First-principles data

1. C₉H₁₄AgN₅S₃ (#176): r²SCAN+rVV10 isochoric heat capacity (50 K) 99 J/(mol K), isochoric heat capacity (100 K) 173 J/(mol K), isochoric heat capacity (200 K) 253 J/(mol K), isochoric heat capacity (298 K) 323 J/(mol K), isochoric heat capacity (600 K) 496 J/(mol K), isochoric heat capacity (1000 K) 618 J/(mol K)
2. Cs₂O₁₃V₅ (#107): r²SCAN+U isochoric heat capacity (50 K) 114 J/(mol K), isochoric heat capacity (100 K) 200 J/(mol K), isochoric heat capacity (200 K) 310 J/(mol K), isochoric heat capacity (298 K) 370 J/(mol K), isochoric heat capacity (600 K) 450 J/(mol K), isochoric heat capacity (1000 K) 480 J/(mol K)
3. Cu3AsS4 (I-42m): DFT (r2SCAN) isochoric heat capacity (50 K) 53.6 J/(mol K), isochoric heat capacity (100 K) 110.4 J/(mol K), isochoric heat capacity (200 K) 164.8 J/(mol K), isochoric heat capacity (298 K) 182.4 J/(mol K), isochoric heat capacity (600 K) 195.2 J/(mol K), isochoric heat capacity (1000 K) 197.6 J/(mol K); vs measured: Cu3AsS4 (phase not stated): heat capacity 201 J/(mol K) (298 K)
4. zircon-type LuO₄P (#141): DFT (r2SCAN) isochoric heat capacity (50 K) 13.8 J/(mol K), isochoric heat capacity (100 K) 40.2 J/(mol K), isochoric heat capacity (200 K) 76.8 J/(mol K), isochoric heat capacity (298 K) 98.4 J/(mol K), isochoric heat capacity (600 K) 129.6 J/(mol K), isochoric heat capacity (1000 K) 141.6 J/(mol K); vs measured: heat capacity 99.72 J/(mol K) (298.15 K, fit to adiabatic and drop calorimetry)
5. CKN₇ (#14): DFT (r2SCAN) isochoric heat capacity (50 K) 47.7 J/(mol K), isochoric heat capacity (100 K) 77.4 J/(mol K), isochoric heat capacity (200 K) 105.3 J/(mol K), isochoric heat capacity (298 K) 127.8 J/(mol K), isochoric heat capacity (600 K) 175.5 J/(mol K), isochoric heat capacity (1000 K) 201.6 J/(mol K)
6. Nd₂O₄SeSi (#57): DFT (r2SCAN) isochoric heat capacity (50 K) 34.4 J/(mol K), isochoric heat capacity (100 K) 76.0 J/(mol K), isochoric heat capacity (200 K) 125.6 J/(mol K), isochoric heat capacity (298 K) 151.2 J/(mol K), isochoric heat capacity (600 K) 182.4 J/(mol K), isochoric heat capacity (1000 K) 192.8 J/(mol K)
7. FNaNiO₄S (#15): r²SCAN+U isochoric heat capacity (50 K) 26.4 J/(mol K), isochoric heat capacity (100 K) 65.6 J/(mol K), isochoric heat capacity (200 K) 113.6 J/(mol K), isochoric heat capacity (298 K) 140.0 J/(mol K), isochoric heat capacity (600 K) 176.8 J/(mol K), isochoric heat capacity (1000 K) 190.4 J/(mol K)
8. montroydite (HgO): r²SCAN+rVV10 isochoric heat capacity (50 K) 19.2 J/(mol K), isochoric heat capacity (100 K) 28.2 J/(mol K), isochoric heat capacity (200 K) 37.6 J/(mol K), isochoric heat capacity (298 K) 42.8 J/(mol K), isochoric heat capacity (600 K) 47.8 J/(mol K), isochoric heat capacity (1000 K) 49.0 J/(mol K); vs measured: heat capacity 44.06 J/(mol K) (red orthorhombic, single crystal, 298 K)
9. α-AlH₄Li (#14): DFT (r2SCAN) isochoric heat capacity (50 K) 11.4 J/(mol K), isochoric heat capacity (100 K) 30.0 J/(mol K), isochoric heat capacity (200 K) 57.6 J/(mol K), isochoric heat capacity (298 K) 76.8 J/(mol K), isochoric heat capacity (600 K) 109.8 J/(mol K), isochoric heat capacity (1000 K) 129.6 J/(mol K); vs measured: heat capacity 83.2 J/(mol K) (single crystal, 298 K)
10. BrLaO₇Pb₆ (#63): r²SCAN+rVV10 isochoric heat capacity (50 K) 132 J/(mol K), isochoric heat capacity (100 K) 213 J/(mol K), isochoric heat capacity (200 K) 297 J/(mol K), isochoric heat capacity (298 K) 332 J/(mol K), isochoric heat capacity (600 K) 362 J/(mol K), isochoric heat capacity (1000 K) 369 J/(mol K)
11. C2H10Li2N2O8S2 (C2/c): r²SCAN+rVV10 isochoric heat capacity (50 K) 49 J/(mol K), isochoric heat capacity (100 K) 117 J/(mol K), isochoric heat capacity (200 K) 211 J/(mol K), isochoric heat capacity (298 K) 281 J/(mol K), isochoric heat capacity (600 K) 426 J/(mol K), isochoric heat capacity (1000 K) 517 J/(mol K)
12. O₄SeZn (#63): DFT (r2SCAN) isochoric heat capacity (50 K) 19.8 J/(mol K), isochoric heat capacity (100 K) 50.4 J/(mol K), isochoric heat capacity (200 K) 89.4 J/(mol K), isochoric heat capacity (298 K) 110.4 J/(mol K), isochoric heat capacity (600 K) 135.6 J/(mol K), isochoric heat capacity (1000 K) 144.0 J/(mol K)
13. GaNiO₄Sc (#74): r²SCAN+U isochoric heat capacity (50 K) 11.2 J/(mol K), isochoric heat capacity (100 K) 44.8 J/(mol K), isochoric heat capacity (200 K) 101.5 J/(mol K), isochoric heat capacity (298 K) 132.3 J/(mol K), isochoric heat capacity (600 K) 161.7 J/(mol K), isochoric heat capacity (1000 K) 169.4 J/(mol K)
14. Ge₅N₂Sr₆ (#59): DFT (r2SCAN) isochoric heat capacity (50 K) 113 J/(mol K), isochoric heat capacity (100 K) 217 J/(mol K), isochoric heat capacity (200 K) 282 J/(mol K), isochoric heat capacity (298 K) 302 J/(mol K), isochoric heat capacity (600 K) 317 J/(mol K), isochoric heat capacity (1000 K) 322 J/(mol K)
15. CuF₃ (#182): DFT (r2SCAN) isochoric heat capacity (50 K) 8.4 J/(mol K), isochoric heat capacity (100 K) 31.2 J/(mol K), isochoric heat capacity (200 K) 65.6 J/(mol K), isochoric heat capacity (298 K) 80.8 J/(mol K), isochoric heat capacity (600 K) 94.4 J/(mol K), isochoric heat capacity (1000 K) 97.6 J/(mol K)
16. MgNiMn3O8 (R-3m): r²SCAN+U isochoric heat capacity (50 K) 16 J/(mol K), isochoric heat capacity (100 K) 60 J/(mol K), isochoric heat capacity (200 K) 164 J/(mol K), isochoric heat capacity (298 K) 229 J/(mol K), isochoric heat capacity (600 K) 295 J/(mol K), isochoric heat capacity (1000 K) 313 J/(mol K)
17. Mg9Si5 (P63/m): DFT (r2SCAN) isochoric heat capacity (50 K) 52 J/(mol K), isochoric heat capacity (100 K) 171 J/(mol K), isochoric heat capacity (200 K) 281 J/(mol K), isochoric heat capacity (298 K) 316 J/(mol K), isochoric heat capacity (600 K) 340 J/(mol K), isochoric heat capacity (1000 K) 346 J/(mol K)
18. AgBiCl₂S (#63): DFT (r2SCAN) isochoric heat capacity (50 K) 55.5 J/(mol K), isochoric heat capacity (100 K) 90.0 J/(mol K), isochoric heat capacity (200 K) 112.5 J/(mol K), isochoric heat capacity (298 K) 119.0 J/(mol K), isochoric heat capacity (600 K) 123.0 J/(mol K), isochoric heat capacity (1000 K) 124.0 J/(mol K)
19. AlGeLi (#216): DFT (r2SCAN) isochoric heat capacity (50 K) 9.6 J/(mol K), isochoric heat capacity (100 K) 30.3 J/(mol K), isochoric heat capacity (200 K) 56.1 J/(mol K), isochoric heat capacity (298 K) 65.1 J/(mol K), isochoric heat capacity (600 K) 72.3 J/(mol K), isochoric heat capacity (1000 K) 73.8 J/(mol K)
20. CaO₃Zr (#148): DFT (r2SCAN) isochoric heat capacity (50 K) 11.0 J/(mol K), isochoric heat capacity (100 K) 37.5 J/(mol K), isochoric heat capacity (200 K) 78.0 J/(mol K), isochoric heat capacity (298 K) 98.0 J/(mol K), isochoric heat capacity (600 K) 117.0 J/(mol K), isochoric heat capacity (1000 K) 121.5 J/(mol K); vs measured: CaO3Zr (Pnma): heat capacity 23.88 cal/(mol K) (298 K)
21. MgScSe₄Y (#74): r²SCAN+rVV10 isochoric heat capacity (50 K) 53.9 J/(mol K), isochoric heat capacity (100 K) 113.4 J/(mol K), isochoric heat capacity (200 K) 154.0 J/(mol K), isochoric heat capacity (298 K) 164.5 J/(mol K), isochoric heat capacity (600 K) 172.2 J/(mol K), isochoric heat capacity (1000 K) 173.6 J/(mol K)
22. CaSb₂Te₄ (#166): r²SCAN+rVV10 isochoric heat capacity (50 K) 94.5 J/(mol K), isochoric heat capacity (100 K) 144.2 J/(mol K), isochoric heat capacity (200 K) 165.9 J/(mol K), isochoric heat capacity (298 K) 170.8 J/(mol K), isochoric heat capacity (600 K) 173.6 J/(mol K), isochoric heat capacity (1000 K) 174.3 J/(mol K)
23. Ba₄Cu₆O₁₃Y₂ (#47): DFT (r2SCAN) isochoric heat capacity (50 K) 115 J/(mol K), isochoric heat capacity (100 K) 278 J/(mol K), isochoric heat capacity (200 K) 455 J/(mol K), isochoric heat capacity (298 K) 530 J/(mol K), isochoric heat capacity (600 K) 598 J/(mol K), isochoric heat capacity (1000 K) 612 J/(mol K)
24. H₄K₂Pd (#139): DFT (r2SCAN) isochoric heat capacity (50 K) 41.3 J/(mol K), isochoric heat capacity (100 K) 65.1 J/(mol K), isochoric heat capacity (200 K) 87.5 J/(mol K), isochoric heat capacity (298 K) 104.3 J/(mol K), isochoric heat capacity (600 K) 137.2 J/(mol K), isochoric heat capacity (1000 K) 156.8 J/(mol K)
25. AlCdF₆Na (#62): DFT (r2SCAN) isochoric heat capacity (50 K) 35.1 J/(mol K), isochoric heat capacity (100 K) 88.2 J/(mol K), isochoric heat capacity (200 K) 154.8 J/(mol K), isochoric heat capacity (298 K) 185.4 J/(mol K), isochoric heat capacity (600 K) 213.3 J/(mol K), isochoric heat capacity (1000 K) 220.5 J/(mol K)
26. BiFeO₃ (#15): r²SCAN+U isochoric heat capacity (50 K) 22.0 J/(mol K), isochoric heat capacity (100 K) 47.5 J/(mol K), isochoric heat capacity (200 K) 85.0 J/(mol K), isochoric heat capacity (298 K) 102.5 J/(mol K), isochoric heat capacity (600 K) 118.0 J/(mol K), isochoric heat capacity (1000 K) 122.5 J/(mol K)
27. Sr3TeO6 (P21/c): DFT (r2SCAN) isochoric heat capacity (50 K) 43 J/(mol K), isochoric heat capacity (100 K) 99 J/(mol K), isochoric heat capacity (200 K) 166 J/(mol K), isochoric heat capacity (298 K) 200 J/(mol K), isochoric heat capacity (600 K) 234 J/(mol K), isochoric heat capacity (1000 K) 244 J/(mol K)
28. AgBiO₂ (#11): r²SCAN+rVV10 isochoric heat capacity (50 K) 30.8 J/(mol K), isochoric heat capacity (100 K) 51.6 J/(mol K), isochoric heat capacity (200 K) 74.8 J/(mol K), isochoric heat capacity (298 K) 85.6 J/(mol K), isochoric heat capacity (600 K) 95.6 J/(mol K), isochoric heat capacity (1000 K) 98.4 J/(mol K)
29. Ba₅Ho₈O₂₁Zn₄ (#87): DFT (r2SCAN) isochoric heat capacity (50 K) 171 J/(mol K), isochoric heat capacity (100 K) 407 J/(mol K), isochoric heat capacity (200 K) 680 J/(mol K), isochoric heat capacity (298 K) 802 J/(mol K), isochoric heat capacity (600 K) 904 J/(mol K), isochoric heat capacity (1000 K) 931 J/(mol K)
30. GaOZr₃ (#63): DFT (r2SCAN) isochoric heat capacity (50 K) 23.0 J/(mol K), isochoric heat capacity (100 K) 65.0 J/(mol K), isochoric heat capacity (200 K) 101.0 J/(mol K), isochoric heat capacity (298 K) 113.0 J/(mol K), isochoric heat capacity (600 K) 121.5 J/(mol K), isochoric heat capacity (1000 K) 123.5 J/(mol K)
31. Bi₃Ca₅F (#140): r²SCAN+rVV10 isochoric heat capacity (50 K) 92.7 J/(mol K), isochoric heat capacity (100 K) 161.1 J/(mol K), isochoric heat capacity (200 K) 203.4 J/(mol K), isochoric heat capacity (298 K) 214.2 J/(mol K), isochoric heat capacity (600 K) 222.3 J/(mol K), isochoric heat capacity (1000 K) 223.2 J/(mol K)
32. BaCuO₂ (#63): DFT (r2SCAN) isochoric heat capacity (50 K) 22.8 J/(mol K), isochoric heat capacity (100 K) 46.0 J/(mol K), isochoric heat capacity (200 K) 74.0 J/(mol K), isochoric heat capacity (298 K) 86.0 J/(mol K), isochoric heat capacity (600 K) 96.0 J/(mol K), isochoric heat capacity (1000 K) 98.4 J/(mol K)